Simulation summary

post-perovskite MgGeO3 in Cmcm by PET-OMAD-S (machine-learned potential) → lowest zone-centre optic mode frequency (negative when imaginary) 121.9 1/cm, directionally averaged linear coefficient of thermal expansion (CTE) at 300 K 11.73 10⁻⁶/K, average Grüneisen parameter at 300 K 1.842, heat capacity at 300 K under constant pressure 93.75 J/(mol K), standard entropy at 298.15 K 78.90 J/(mol K); vs experimental value: MgGeO3 (R-3): linear thermal expansion coefficient = 7.77 10⁻⁶/K (333 K, X-ray powder diffraction); MgGeO3 (phase not stated): standard entropy = 70.5 J/(mol K) (298 K)